{"compound": "Ga4B2As5Sb", "space_group": "P3m1, #156", "method": "PET-MAD-S 1.6 (machine-learned potential)", "bulk modulus [GPa]": 77}
{"compound": "a-B2O3-CaO-SiO2-Al2O3 (molar ratio 42.5:26.9:23.9:6.7)", "method": "r2SCAN+rVV10", "remark": "a learned potential made the glass", "longitudinal speed of sound [km/s]": 5.39, "transverse speed of sound [km/s]": 2.90}
{"compound": "Zr3Pd7", "space_group": "C2/m", "method": "r2SCAN", "plasma frequency [eV]": 2.60, "rms Fermi velocity [×10⁵ m/s]": 2.83, "resistivity times mean free path [×10⁻¹⁶ Ω m²]": 24.4, "lowest plasma frequency [eV]": 1.38, "highest plasma frequency [eV]": 3.04, "resistivity times mean free path along best axis [×10⁻¹⁶ Ω m²]": 17.0}
{"compound": "LiMnAsO4 (lithium manganese arsenate)", "space_group": "Pnma, #62", "method": "r2SCAN+U", "rms displacement at 298 K (As, a) [Å]": 0.076, "rms displacement at 298 K (As, b) [Å]": 0.077, "rms displacement at 298 K (As, c) [Å]": 0.068, "rms displacement at 298 K (O, a) [Å]": 0.103, "rms displacement at 298 K (O, b) [Å]": 0.102, "rms displacement at 298 K (O, c) [Å]": 0.088}
{"compound": "Ba2RhZn", "space_group": "P63/mmc", "system": "(0001) surface", "method": "r2SCAN", "adsorption energy of whole N2 in r2SCAN [eV]": -0.28}
{"compound": "Nb3Rh3Ir2", "space_group": "Pmmm", "method": "r2SCAN", "states at the Fermi level [per eV per atom]": 0.76}
{"compound": "Al2Ga4PAs5", "space_group": "Pmm2, #25", "method": "AM05", "volume [Å³/atom]": 22.4}
{"compound": "Ca3Ni8Cu", "space_group": "R-3m, #166", "method": "r2SCAN", "bulk modulus [GPa]": 110}
{"compound": "Ag2SiS3", "space_group": "Cmc2_1, #36", "method": "r2SCAN", "largest Pockels coefficient [pm/V]": 3.49, "largest n3r [pm/V]": 53.1, "largest n3r over the permittivity along the field [pm/V]": 5.61}
{"compound": "BaGa", "space_group": "R-3m", "method": "r2SCAN+rVV10", "states at the Fermi level per eV per atom of its element (Ba 5d)": 0.32, "states at the Fermi level per eV per atom of its element (Ga 4s)": 0.005, "states at the Fermi level per eV per atom of its element (Ga 4p)": 0.18}
{"compound": "Ag6SeF12", "space_group": "R-3, #148", "method": "r2SCAN", "elastic constant (C11) [GPa]": 72.3, "elastic constant (C12) [GPa]": 53.6, "elastic constant (C13) [GPa]": 53.5, "elastic constant (C33) [GPa]": 87.7, "elastic constant (C44) [GPa]": 7.9, "elastic constant (C14) [GPa]": 0.2}
{"compound": "Sn2Ge3Si3", "space_group": "Cmm2, #35", "method": "LDA", "lowest optical phonon at the zone centre (negative if imaginary) [cm⁻¹]": 65.91}
{"compound": "SrLaPd4Sn2", "space_group": "P-6m2, #187", "method": "r2SCAN", "resistivity times mean free path along worst axis [×10⁻¹⁶ Ω m²]": 29.7}
{"compound": "KTaO3", "space_group": "Pm-3m", "method": "HSE06", "calculated least direct gap [eV]": 4.23, "calculated band gap with spin-orbit coupling [eV]": 3.44, "experiment": "smallest direct gap = 4.15 eV (295 K, spectroscopic ellipsometry), band gap = 3.5 eV (perovskite, approximate)"}
{"compound": "YAM (YAM)", "system": "temperature: 300", "method": "r2SCAN", "share of the heat-carrying phonons' scattering that is by four-phonon collisions at 300 K by the Boltzmann equation in r2SCAN [%]": 12.9, "free path beyond which half of the heat is carried at 300 K by the Boltzmann equation in r2SCAN [nm]": 36.1}
{"compound": "La4CoAg2", "space_group": "C2/m, #12", "system": "at a pressure of 4 GPa", "method": "vdW-DF3-opt2", "density of states within about 0.2 eV of the Fermi level [states/eV per atom]": 0.916}
{"compound": "SrCa2RhO5", "space_group": "Immm, #71", "method": "r2SCAN + SOC", "orbital moments (spins along b, Rh) [μB]": 0.044, "orbital moments (spins along c, Rh) [μB]": 0.042}
{"compound": "PdPt4Ag", "space_group": "P4/mmm", "method": "r2SCAN", "volume [Å³/atom]": 15.5}
{"compound": "Sc5GeS5", "space_group": "C2/m, #12", "method": "r2SCAN", "calculated band gap [eV]": 0.00}
{"compound": "C3H9B3Cl9N3Si3", "space_group": "R3c, #161", "method": "HSE06", "calculated least direct gap [eV]": 6.33, "calculated band gap with spin-orbit coupling [eV]": 6.32}
{"compound": "CoGa3", "space_group": "P4_2/mnm, #136", "method": "r2SCAN", "nearest neighbours (Co–Ga) [Å]": 2.33}
{"compound": "MgPdIn4", "space_group": "I4/mcm, #140", "method": "r2SCAN", "shear modulus [GPa]": 23.3, "Young's modulus [GPa]": 62.2, "Poisson ratio": 0.34, "density [g/cm³]": 7.34, "hydrostatic bulk modulus [GPa]": 63.9, "universal anisotropy index": 0.09}
{"compound": "hcp Zn", "space_group": "P63/mmc", "system": "started as Cmcm", "method": "optB88-vdW", "resistivity times mean free path, ρλ (in the basal plane) [10⁻¹⁶ Ω m²]": 9.933, "resistivity times mean free path, ρλ (along c) [10⁻¹⁶ Ω m²]": 7.849}
{"compound": "TiGe2 (titanium digermanide)", "space_group": "Cmcm, #63", "system": "(131) facet, terminated by TiGe over 2 Ge", "method": "r2SCAN", "outer atoms move out from slab middle (Ge) [Å]": 0.14, "outer atoms move out from slab middle (Ti) [Å]": -0.25}
{"compound": "In6Al2P7Sb", "space_group": "R3m, #160", "system": "Pb_{In} (site 2 of 6), 1 out of 18", "method": "LDA", "calculated gap between filled and empty levels [eV]": 0.000}
{"compound": "P63/mmc C(0001) on I41/a CaMoO4(001)", "method": "r2SCAN+rVV10 with HSE06 band edges", "remark": "this method failed a lab check: a barrier's change between two metals on one substrate", "electron barrier [eV]": 0.93, "hole barrier [eV]": 3.89}
{"compound": "monoclinic Pd7Se2(001) grown on γ′-Cu3Al(100), coincidence cell 4", "method": "r2SCAN+rVV10", "work of separation [J/m²]": 2.56, "shortest distance across [Å]": 2.34, "contact potential [eV]": 0.0480}
{"compound": "LiTa3O8", "space_group": "C2/c, #15", "system": "Ce_{Li}", "method": "r2SCAN with HSE06 band edges", "remark": "further charges may be stable", "emission width at 300 K (hole capture at charge +2) [eV]": 0.66}
{"compound": "Cd2HgZnTe4", "space_group": "P3m1, #156", "system": "+4.5% shear, axes [0001] and [11-20]", "method": "HSE06", "calculated band gap [eV]": 0.96}
{"compound": "CuFe", "space_group": "Cmmm, #65", "method": "MACE-MPA-0 (machine-learned potential)", "remark": "without LO-TO splitting", "highest zone-center phonon [cm-1]": 224}
{"compound": "Na2Tl2OsO6", "space_group": "C2/m, #12", "method": "r2SCAN shifted to the HSE06 gap", "refractive index at long wavelengths": 3.97, "electronic permittivity": 15.7, "birefringence at long wavelengths": 3.068, "birefringence at 589 nm": 2.205, "onset of direct absorption at 1 per μm [eV]": 0.46}
{"compound": "SnV2O6", "space_group": "C2/m", "method": "r2SCAN", "nearest neighbours (V–O) [Å]": 1.78, "nearest neighbours (Sn–O) [Å]": 2.07}